C₁₁H₁₄N₂O in C2/c, monoclinic | r2SCAN+rVV10 | calculated smallest direct band-gap energy E_g,dir: 3.82 eV
ordered Mg₀.₂₅Hg₀.₇₅Se in P-43m, cubic | r2SCAN+rVV10 | calculated smallest direct band-gap energy E_g,dir: 0.29 eV | calculated band gap including spin-orbit coupling: 0.19 eV
Ag2CuPtO4 in P2/m | r2SCAN | calculated smallest direct band-gap energy E_g,dir: 0.94 eV | calculated band gap including spin-orbit coupling: 0.80 eV
monoclinic thulium nickelate | HSE06 (remark: 4f levels left out) | calculated smallest direct band-gap energy E_g,dir: 1.39 eV
CsWF₇ (cesium heptafluorotungstate(VI)) in Pa-3, cubic | HSE06 | calculated smallest direct band-gap energy E_g,dir: 6.46 eV | calculated band gap including spin-orbit coupling: 6.36 eV | calculated smallest direct gap including spin–orbit coupling (SOC): 6.38 eV
Rb2NpF6 in P-31m | HSE06 | calculated smallest direct band-gap energy E_g,dir: 4.21 eV
Sr2MgBiSb in Cmc21 | r2SCAN+rVV10 | calculated smallest direct band-gap energy E_g,dir: 1.30 eV | calculated band gap including spin-orbit coupling: 0.75 eV
Zn2AuAlTe4 in I-42m | HSE06 | calculated smallest direct band-gap energy E_g,dir: 1.67 eV
CaSb₂Te₄ in R-3m, rhombohedral | HSE06 | calculated smallest direct band-gap energy E_g,dir: 0.87 eV
Ba2NbWO6 in Fm-3m | r2SCAN+U | calculated smallest direct band-gap energy E_g,dir: 1.41 eV | calculated band gap including spin-orbit coupling: 0.80 eV
Mo₂Tm₂O₇ in P1, triclinic | r2SCAN+U (remark: 4f levels left out) | calculated smallest direct band-gap energy E_g,dir: 1.26 eV | calculated band gap including spin-orbit coupling: 1.20 eV
InS (indium(II) sulfide) in R3m, rhombohedral | HSE06 | calculated smallest direct band-gap energy E_g,dir: 1.76 eV | calculated band gap including spin-orbit coupling: 1.07 eV; vs measured: InS (Pnnm): band gap 1.9 eV (single crystal, 300 K, optical measurements); InS (β, orthorhombic): smallest direct gap 2.58 eV
K3ReCl2F6 in C2/m | HSE06 | calculated smallest direct band-gap energy E_g,dir: 1.99 eV
VK₂Cs₃F₉ in C2/m, monoclinic | HSE06 | calculated smallest direct band-gap energy E_g,dir: 3.40 eV
Sn(SCN)₂ (tin dithiocyanate) in P-1, triclinic | HSE06 | calculated smallest direct band-gap energy E_g,dir: 3.24 eV | calculated band gap including spin-orbit coupling: 3.14 eV; vs measured: optical gap 3.37 eV (powder, diffuse reflectance)
LaGaO₃ (lanthanum gallium oxide) in Imma, orthorhombic | HSE06 | calculated smallest direct band-gap energy E_g,dir: 5.34 eV | mass density: 7.25 g/cc; vs measured: LaGaO3 (Pnma): band gap 4.4 eV; LaGaO3 (perovskite, Pnma): density 7.208 g/cm³ (from unit-cell volume)
Cu₃TaPo₄ in P-43m, cubic | HSE06 | calculated smallest direct band-gap energy E_g,dir: 1.98 eV | calculated band gap including spin-orbit coupling: 1.02 eV | calculated smallest direct gap including spin–orbit coupling (SOC): 1.71 eV
ScYSe₃ in Pnma, orthorhombic | HSE06 | calculated smallest direct band-gap energy E_g,dir: 2.37 eV
V₄Al₂O₉ in P-3c1, trigonal | HSE06 | calculated smallest direct band-gap energy E_g,dir: 2.22 eV
NbAgBaS₄ in P2₁/m, monoclinic | HSE06 | calculated smallest direct band-gap energy E_g,dir: 2.77 eV | calculated band gap including spin-orbit coupling: 2.62 eV
CaTi2IrO8 in Cmmm | HSE06 | calculated smallest direct band-gap energy E_g,dir: 1.31 eV
Ca₂SrBa₃S₆ in C2/m, monoclinic | HSE06 | calculated smallest direct band-gap energy E_g,dir: 3.49 eV | calculated band gap including spin-orbit coupling: 3.06 eV
BiScAlTe3 in P-3m1 | r2SCAN+D4 | calculated smallest direct band-gap energy E_g,dir: 0.67 eV
cristobalite-type phosphoryl nitride in I2₁2₁2₁, orthorhombic | HSE06 | calculated smallest direct band-gap energy E_g,dir: 7.25 eV